Computed values

Within r2SCAN+rVV10, tetragonal BiInSe2 (space group P4/mmm, No. 123) is found to have a volume of 27 Å³/atom.
CrNbVO6 (space group P312) was studied in PBE, where its volume equals 11 Å³/atom.
Mn2SiO4 (space group Pnma) was studied in r2SCAN+U+rVV10, where its volume equals 12 Å³/atom. As measured, it has a volume of 11.62 Å³/atom (diffraction).
Within LDA, frankdicksonite (barium fluoride) is found to have a volume of 19 Å³/atom. When it is measured, the volume is 19.86 Å³/atom (diffraction).
Within PET-OMAD-S (machine-learned potential), monoclinic TaAs2 (tantalum diarsenide) (space group C2/m, No. 12) is found to have a volume of 18 Å³/atom.
tetragonal HfRuPdSi2 (space group I-4m2, No. 119) was studied in PET-OMAD-S (machine-learned potential), where its volume equals 15 Å³/atom.
layered perovskite strontium orthotitanate (-1% uniaxial strain along [001]) was studied in PET-MAD-S 1.6 (machine-learned potential), where its volume equals 14 Å³/atom. In the lab, unstrained Sr2TiO4 (I4/mmm) shows a volume of 13.58 Å³/atom (diffraction).
rocksalt lithium chloride (+1.5% biaxial strain in the (110) plane) was studied in r2SCAN, where its volume equals 17 Å³/atom. In the lab, unstrained LiCl (Fm-3m) shows a volume of 17.00 Å³/atom (diffraction).